Simulation summary

1. KScSeS [P3m1]: r²SCAN+rVV10 volume 24.4 Å³/atom
2. zinc-blende InP, uniaxial [110] strain of +1.2%: Vashishta (force field) volume 25.4 Å³/atom; vs experiment: unstrained InP (F-43m): volume = 25.27 Å³/atom (diffraction)
3. Li2ZnGa [F-43m]: PBEsol volume 14.0 Å³/atom
4. TaHf2N3 [P-6m2]: r2SCAN volume 11.5 Å³/atom